WC predicts that tetragonal La$_4$AuGa (No. 123) has a V/N of 28 Å^3/atom. r2SCAN+D3(BJ) gives triclinic C$_{14}$H$_{14}$Cl$_2$N$_2$OZn (No. 2) (2 GPa) a V/N of 9 Å^3/atom. Experiment gives C14H14Cl2N2OZn (P-1) at ambient pressure a volume of 11.29 Å³/atom (293 K, diffraction). r2SCAN+rVV10 predicts that rhombohedral KSmSe$_2$ (No. 166) has a V/N of 30 Å^3/atom. r2SCAN+rVV10 predicts that rhombohedral NaTl$_2$InBr$_6$ (No. 148) has a V/N of 32 Å^3/atom. PBEsol gives rhombohedral In$_6$AlN$_5$Sb$_2$ (No. 160) a V/N of 19 Å^3/atom. r2SCAN+U+rVV10 gives CdI2-type VI$_2$ a V/N of 33 Å^3/atom. HSEsol gives monoclinic Ba$_6$Sn$_2$NI (No. 14) a V/N of 40 Å^3/atom. HSE06 predicts that orthorhombic Co$_3$Ga$_2$Ge (No. 65) has a V/N of 12 Å^3/atom.